First-principles data

Sn₃Pb₆Si [R3m, rhombohedral] by r²SCAN+rVV10 => volume 36.9 Å³ per atom
orthorhombic InVO₄ by DFT (r2SCAN) => volume 13.6 Å³ per atom; vs lab value: volume = 13.53 Å³/atom (diffraction)
Ti₆NbAl₅ [P2/m, monoclinic], under 16 GPa pressure by PET-MAD-S 1.6 (machine-learned potential) => volume 14.6 Å³ per atom
CdTi₂O₅ [Cmcm, orthorhombic] by hybrid DFT (HSE06) => volume 14.6 Å³ per atom
Cu4TiTe4 [I-42m], +0.75% uniaxial strain along [110] by PET-MAD-S 1.6 (machine-learned potential) => volume 23.9 Å³ per atom
PdBiSb [P2₁/m, monoclinic] by r²SCAN+rVV10 => volume 25.0 Å³ per atom
Y₂PdCu₃Ga₄ [P4̄m2, tetragonal] by DFT (r2SCAN) => volume 17.1 Å³ per atom
Ni [Im-3m] by BEEF-vdW => volume 11.1 Å³ per atom; vs lab value: Ni (Fm-3m): volume = 10.94 Å³/atom (diffraction)
Mg₅ZrZn₆ [Cmmm, orthorhombic] by DFT (r2SCAN) => volume 17.5 Å³ per atom
(N2H5)(N5) [P21/c] by r²SCAN+rVV10 => volume 8.4 Å³ per atom; vs lab value: volume = 8.82 Å³/atom (150 K, diffraction)
SiGe [Imm2, orthorhombic] by DFT-PBEsol => volume 21.3 Å³ per atom
RbNa₂TiF₆ [Pnnm, orthorhombic] by r²SCAN+U => volume 15.2 Å³ per atom